Calculated properties

Crystal  Symmetry  System  Functional  Theoretical E_g [eV]  lab value
CsKGeF6  P312, no. 149  -  HSE06  8.19  -
ZnIn2SiSb4  I-42m  -  HSE06+D3  0.99  -
La3LuSe6  Pnnm  on the r2SCAN+rVV10 structure  G₀W₀@PBE  1.28  band gap = 1.26 eV (powder, diffuse reflectance)
Rb2CdCr2O8·2H2O  P-1, no. 2  -  HSE06  4.13  -
La2Co2NiPt  Imm2, no. 44  -  GAM  0.00  -
Zr6Si2P  P-62m, no. 189  -  r2SCAN+D3(BJ)  0.00  -
C11H14BrNO3  P2_1, no. 4  -  r2SCAN+rVV10  4.70  -
Ba2Sn  Fm-3m  -  HSE06  0.53  -
VO2F  Cc, no. 9  -  r2SCAN  1.82  -
ordered Sr0.5Ca0.5GeO3  C2/c, no. 15  -  HSE06  4.72  -
C18H20O2  P-1, no. 2  -  HSE06  4.58  -
CuAuTe2  I-42d, no. 122  -  r2SCAN+rVV10  0.00  -
Ti2Ru5SiB2  P4/mbm, no. 127  -  r2SCAN  0.00  -
Zn15PdSn8O32  Cmm2  -  r2SCANh  1.90  -
ScAlO3  P6_3/mmc, no. 194  -  HSE06  5.93  -
NbS2  R-3m  -1.2% biaxial strain in the (0001) plane  rVV10  0.00  unstrained NbS2 (phase not stated): band gap = 0 eV (a metal, no gap)
AlSiP  R3m, no. 160  -  HSE06  1.75  -
LiSc2Te4  C2/m, no. 12  -  r2SCAN+rVV10  0.00  -
ZnCm6Si2S14  P3, no. 143  -  HSE06  2.97  -
Y3Ir2Pd  P4/mmm  -  BLYP  0.00  -
BaSn2  P-3m1  -  r2SCAN  0.00  -
rhombohedral PbZrO3  R3c, no. 161  -  HSE06  4.07  -
SrZnAsCl  R-3m, no. 166  -  HSE06  1.37  -
Mo2(BO3)F3  R32, no. 155  -  HSE06  3.75  -
MgNiFeSnSe4  Pmm2  -  HSE06+D3  0.00  -
Ca2Au3Al4Si2  Cmmm  -  PBEsol  0.00  -
NiAs-type ScTe  P63/mmc  +2% uniaxial strain along [1-100]  HSE06  0.00  -
La2NiPtO6  P21/c  -  r2SCAN+U  2.22  -
ordered CsCaAs0.5Sb0.5  P4mm, no. 99  using the Cs2Sr2AsSb cell parameters  M06-2X  3.44  -
LiLa2AgO2S2  P-4m2, no. 115  -  HSE06  3.37  -
La3AsPO  P21/m  -  HSE06  0.00  -
Ni2RhZn4  I4/mmm, no. 139  -  r2SCAN  0.00  -